Calculated properties

[LDA] LiGaO2 in Pna21: bulk modulus B0 = 100 GPa
[r2SCAN] Ca2Cu2SiGe in P-6m2: bulk modulus B0 = 64 GPa
[r2SCAN] O₆PdPtSr₂ in R3̄: bulk modulus B0 = 163 GPa
[r2SCAN] Ag₂AuGa in P4/mmm: bulk modulus B0 = 108 GPa
[r2SCAN] CaCl₆Sn in P312: bulk modulus B0 = 27 GPa
[r2SCAN] CrN₂Ta₂W in P4mm: bulk modulus B0 = 331 GPa
[r2SCAN] La2Rh2Si in C2/c: bulk modulus B0 = 88 GPa
[PBEsol] ordered Cs₀.₅Rb₀.₅NaZr₀.₅Ti₀.₅O₃ in Amm2: bulk modulus B0 = 57 GPa
[HSE06+D3(BJ)] STeV in P3m1 (remark: doubtful): bulk modulus B0 = 42 GPa
[r2SCAN0] dwornikite (NiSO₄·H₂O): bulk modulus B0 = 69 GPa [experimental value: bulk modulus 60 GPa (monoclinic kieserite type (alpha), high-pressure crystallography)]
[SevenNet-l3i5 (machine-learned potential)] In₂La₂OSc₂ in I4/mmm: bulk modulus B0 = 64 GPa
[r2SCAN] SrIr2GaSi in I4mm: bulk modulus B0 = 106 GPa
[r2SCAN] SiO₂ (silicon(IV) oxide) in C2/m: bulk modulus B0 = 86 GPa [experimental value: SiO2 (amorphous, fused silica): bulk modulus 36.6 GPa]
[r2SCAN] Ba3Er4O9 in R32: bulk modulus B0 = 117 GPa
[r2SCAN+rVV10] TlBaAg2Te4 in I4mm: bulk modulus B0 = 37 GPa
[r2SCAN] AuRhSn₄ in P4/mmm: bulk modulus B0 = 92 GPa
[r2SCAN+D4] C₇La in C2/m: bulk modulus B0 = 136 GPa
[MACE-MPA-0 (machine-learned potential)] Ba₃Lu₂Se₆ in I4/mmm: bulk modulus B0 = 41 GPa
[r2SCAN+rVV10] S₂Se₂Sn₃ in C2/m: bulk modulus B0 = 35 GPa
[r2SCAN] AlFe₄Ti₃ in P4/mmm: bulk modulus B0 = 204 GPa
[r2SCAN+rVV10] ordered In₀.₄Al₀.₆Sb in I4̄m2: bulk modulus B0 = 53 GPa
[r2SCAN] As₂Ba₃O₆ in P1̄: bulk modulus B0 = 52 GPa
[r2SCAN] AlPd₅Ti₆ in Immm: bulk modulus B0 = 154 GPa
[r2SCAN+rVV10] RbCdCl₃ (rubidium cadmium trichloride) in Pnma: bulk modulus B0 = 25 GPa
[r2SCAN] WCo2Pt in I-4m2: bulk modulus B0 = 254 GPa
[r2SCAN] Fe₁₀ScSi₂ in Immm: bulk modulus B0 = 149 GPa
[r2SCAN] Pd8Ge in Cmmm: bulk modulus B0 = 172 GPa
[PBEsol] Ta4Mo in R-3m: bulk modulus B0 = 221 GPa
[r2SCAN] MgVZn₆ in P4/mmm: bulk modulus B0 = 86 GPa
[r2SCAN+rVV10] AlBiSr₂Te₅ in Cmc2₁: bulk modulus B0 = 36 GPa
[r2SCAN+U] FeO₈V₃ in Amm2: bulk modulus B0 = 165 GPa
[r2SCAN] GeIn₂N₄Zn in I4̄: bulk modulus B0 = 160 GPa